Simulation summary

1. Hf₂ZrVN₄ (hafnium zirconium vanadium nitride) (Pmm2): PET-MAD-S 1.6 (machine-learned potential) VRH shear modulus G 171.2 GPa, E_Hill 418.1 GPa, Hill-averaged Poisson ratio 0.221, vL (polycrystal) 6.748 km s⁻¹, S-wave velocity of the polycrystalline material 4.039 km s⁻¹, Debye temperature from elastic constants 598.7 K
2. amorphous Si29Te39S32: r2SCAN+rVV10 (remark: a learned potential made the glass; this method failed its lab check; its conductivities tend to be low) κAF(600 K) 0.126 W/(m K)
3. Rb₂Hf(PO₄)₂ (P-3): r2SCAN+SOC VB spin splitting 0.00 meV, valence-band spin-splitting coefficient α 0.00 eV Å, conduction-band spin splitting 0.00 meV, SOC-induced spin-splitting parameter α (conduction band) 0.00 eV Å
4. MnF3 (C2/c): r2SCAN+U cell volume per atom 12.7 Å³ per atom [experiment: volume = 12.55 Å³/atom (diffraction)]
5. BaIrSnGe (barium iridium tin germanide) (P4/nmm), Sn-119 Mossbauer data: r²SCAN δIS (Sn, rel. to CaSnO₃ or SnO₂) 2.29 mm/s, tin quadrupole splitting Δ 0.97 mm/s, Vzz(Sn) -11.7 ×10²¹ V/m², η of the EFG at Sn 0.00
6. AuZn2Sn (Cm): r²SCAN bulk resistivity times mean free path along the axis where the product is largest 13.2 ×10⁻¹⁶ Ω m²
7. SrTl₂O₂ (strontium thallium oxide) (R-3m): rev-vdW-DF2 lowest zone-centre optic mode frequency (negative when imaginary) 34.14 cm⁻¹, κl,avg (300 K) 2.533 W/(m K), lattice thermal conductivity perpendicular to the c axis at room temperature 3.455 W/(m K), direction-averaged lattice contribution to the thermal conductivity at room temperature with every element isotopically pure 2.540 W/(m K)
8. CsLiSnF6 (P312): HSE06+BSE binding energy Eb of the lowest-energy direct exciton 3.059 eV, excitation energy of the lowest-lying bright excitonic state 5.466 eV, refractive index n at 589 nm with electron-hole interaction 1.498
9. Zn₄In₂Ga₅ intermetallic (C2/m): r²SCAN C_abs/V of a small sphere in water (400–700 nm) 5.9 μm²/μm³, C_abs/V of a small sphere in water (700–1350 nm) 1.6 μm²/μm³
10. Y2PdPtGa4 (Amm2): r²SCAN B0 112 GPa
11. Ag2Cu3Al3 (R32): r2SCAN+SOC heat of formation -0.04 eV per atom
12. Sr₂Pd₃Sb₄ (strontium palladium antimonide) (I4/mmm): r²SCAN ρ 7.23 g/cm3, E_compound − E_competing phases 1 meV per atom, cohesive energy (E_coh) 3.72 eV per atom, total density of states (TDOS) at EF 0.38 per eV per atom